Computed values

Ca2Si5N8 (Cc), at 300 K by r²SCAN => κph ∥ a 7.1 W/(m K), lattice thermal conductivity along the b axis 4.5 W/(m K), κL,c 7.4 W/(m K)
Bi2SrSe4 (R-3m), at 300 K by r2SCAN+rVV10 => lattice thermal conductivity 2.2 W/(m K), lattice contribution to thermal conductivity in the isotopically pure limit 2.2 W/(m K), phonon thermal conductivity κph in grains of size 100 nm 1.6 W/(m K), lattice thermal diffusivity αL 1.6 mm²/s, CV per unit volume 1.37 MJ/(m³ K), anharmonic phonon line width in % of frequency (heat-capacity-weighted average) 2.7
BeZnSe2 (Pna2_1), at 600 K by r²SCAN => κph ∥ a 6.5 W/(m K), lattice thermal conductivity along the b axis 6.6 W/(m K), κL,c 7.5 W/(m K)
Ga3CuP2Se2 (P-4m2), at 600 K by r²SCAN => κph ∥ a 5.4 W/(m K), lattice thermal conductivity along the b axis 5.4 W/(m K), κL,c 3.1 W/(m K)
AgCu2NbSe4 (P-42m), at 600 K by r2SCAN+rVV10 => lattice thermal conductivity 1.8 W/(m K), lattice contribution to thermal conductivity in the isotopically pure limit 1.8 W/(m K), phonon thermal conductivity κph in grains of size 100 nm 1.1 W/(m K), lattice thermal diffusivity αL 1.0 mm²/s, CV per unit volume 1.70 MJ/(m³ K), anharmonic phonon line width in % of frequency (heat-capacity-weighted average) 5.2
PtNiGeO6 (P-31c), at 300 K by r2SCAN+U (remark: metallic, and in good metals electrons carry most of the heat; the lattice part leaves out scattering by electrons, so may be too high) => lattice thermal conductivity 13 W/(m K), lattice contribution to thermal conductivity in the isotopically pure limit 13 W/(m K), phonon thermal conductivity κph in grains of size 100 nm 7.1 W/(m K), lattice thermal diffusivity αL 4.2 mm²/s, CV per unit volume 2.97 MJ/(m³ K), anharmonic phonon line width in % of frequency (heat-capacity-weighted average) 1.1
Nowotny–Juza CdLiAs, at 300 K by r²SCAN => lattice thermal conductivity 7.6 W/(m K), lattice contribution to thermal conductivity in the isotopically pure limit 7.8 W/(m K), phonon thermal conductivity κph in grains of size 100 nm 2.8 W/(m K), lattice thermal diffusivity αL 4.0 mm²/s, CV per unit volume 1.88 MJ/(m³ K), anharmonic phonon line width in % of frequency (heat-capacity-weighted average) 3.0
Ag2ScAlO4 (P-3m1), at 600 K by r²SCAN => κph ∥ a 8.2 W/(m K), lattice thermal conductivity along the b axis 8.2 W/(m K), κL,c 9.4 W/(m K)
Dy2OS2 (P2_1/c), at 600 K by r²SCAN => κph ∥ a 1.8 W/(m K), lattice thermal conductivity along the b axis 2.2 W/(m K), κL,c 1.9 W/(m K)
X2-scandium monosilicate, at 300 K by r²SCAN => κph ∥ a 4.1 W/(m K), lattice thermal conductivity along the b axis 3.4 W/(m K), κL,c 3.4 W/(m K) [measured: thermal conductivity 7.5 W/(m K) (monoclinic C2/c, single crystal, 303 K, undoped), thermal conductivity 2.41 W/(m K) (polycrystal, 295 K, hot disk)]
Pb8ZnB6O18 (R-3), at 300 K by r²SCAN => lattice thermal conductivity 0.71 W/(m K), lattice contribution to thermal conductivity in the isotopically pure limit 0.72 W/(m K), phonon thermal conductivity κph in grains of size 100 nm 0.68 W/(m K), lattice thermal diffusivity αL 0.36 mm²/s, CV per unit volume 2.01 MJ/(m³ K)
aluminum orthoniobate (Pbcn), at 600 K by r²SCAN => lattice thermal conductivity 3.5 W/(m K), lattice contribution to thermal conductivity in the isotopically pure limit 3.5 W/(m K), phonon thermal conductivity κph in grains of size 100 nm 3.3 W/(m K), lattice thermal diffusivity αL 0.94 mm²/s, CV per unit volume 3.74 MJ/(m³ K), anharmonic phonon line width in % of frequency (heat-capacity-weighted average) 4.9